orthorhombic strontium copper oxide SrCu$_2$O$_3$ [#59], -0.5% uniaxial strain parallel to [001] by MACE-MPA-0 (machine-learned potential) → volume 14 Å³/atom
tetragonal sodium tetrafluoroaurate [#140] by r2SCAN → volume 14 Å³/atom [lab value: volume = 13.90 Å³/atom (diffraction)]
orthorhombic Na$_2$(H$_2$SeO$_3$)(SeO$_4$)·H$_2$O [#36] by r2SCAN → volume 11 Å³/atom
rhombohedral sodium silver indium selenide NaAgIn$_2$Se$_4$ [#166] by r2SCAN+rVV10 → volume 23 Å³/atom
tetragonal AlBN$_2$ [#115], at p = 6 GPa by PBEsol → volume 8 Å³/atom
CdSiN2 [I-42d], +2.4% biaxial strain in the (001) plane by PET-MAD-S 1.6+D3(BJ) (machine-learned potential) → volume 12 Å³/atom
Bi2CdPtO6 [R3] by r2SCAN → volume 14 Å³/atom
tetragonal magnesium copper aluminum selenide Mg$_2$CuAlSe$_4$ [#121], (100) plane strained biaxially by +3% by PBEsol → volume 24 Å³/atom
tetragonal intermetallic Mg$_2$NiCu$_5$ [#123] by r2SCAN → volume 13 Å³/atom
orthorhombic intermetallic Ba$_2$Ag$_5$Au$_3$ [#72] by r2SCAN → volume 24 Å³/atom
trigonal tin silicide SnSi$_2$ [#156] by PBEsol → volume 24 Å³/atom
CePt2Zn3 [P6/mmm] by MACE-MPA-0 (machine-learned potential) → volume 18 Å³/atom
Cd5ZnS2Te4 [P3m1] by r2SCANh → volume 30 Å³/atom
orthorhombic intermetallic BaSrPdAg [#38], (001) plane strained biaxially by -1% by MS1 → volume 31 Å³/atom
rhombohedral CdHg$_4$SeTe$_4$ [#160], (11$\bar{2}$0) plane strained biaxially by +3% by r2SCAN → volume 35 Å³/atom
monoclinic cesium rubidium thallium bromide Cs$_2$Rb$_2$TlBr$_5$ [#5] by HSE06 → volume 45 Å³/atom
orthorhombic Ga$_2$AlSb$_2$As [#44] by r2SCAN → volume 27 Å³/atom
tetragonal intermetallic MgHfZrAg [#99] by PET-MAD-S 1.6 (machine-learned potential) → volume 21 Å³/atom
tetragonal intermetallic MgMnRu$_4$Ga$_2$ [#123] by r2SCAN+rVV10 (remark: doubtful) → volume 14 Å³/atom
orthorhombic magnesium zinc sulfide MgZn$_2$S$_3$ [#44] by r2SCAN → volume 21 Å³/atom
Mg3BN3 [P63/m], at 3 GPa by r2SCAN+D3(BJ) → volume 10 Å³/atom [lab value: Mg3BN3 (P63/mmc) at ambient pressure: volume = 12.46 Å³/atom (diffraction)]
hexagonal Zr$_5$Ge$_3$P [#193] by r2SCAN → volume 19 Å³/atom
trigonal Bi$_4$Sb$_2$Se$_3$ [#164] by r2SCAN+D3(BJ) → volume 30 Å³/atom
Rb2InGaH4 [Amm2] by r2SCAN → volume 22 Å³/atom
wurtzite gallium arsenide by r2SCAN+rVV10 → volume 22 Å³/atom [lab value: GaAs (F-43m): volume = 22.59 Å³/atom (diffraction)]
Y3Ga2InN6 [C2/m] by PBEsol → volume 13 Å³/atom
trigonal cesium sodium nickel hydride CsNaNiH$_6$ [#149] by r2SCAN → volume 16 Å³/atom
monoclinic intermetallic Pt$_3$Ag$_5$ [#12] by r2SCAN → volume 16 Å³/atom
pyrochlore Sc2Si2O7 [Fd-3m] by r2SCAN → volume 9 Å³/atom [lab value: Sc2Si2O7 (C2/m): volume = 11.47 Å³/atom (diffraction)]
tetragonal barium iron phosphide BaFe$_2$P$_4$ [#139] by r2SCAN → volume 18 Å³/atom
trigonal rubidium indium oxide Rb$_2$In$_4$O$_7$ [#162] by r2SCAN → volume 16 Å³/atom
orthorhombic copper ruthenium fluoride CuRuF$_7$ [#74] by r2SCAN → volume 15 Å³/atom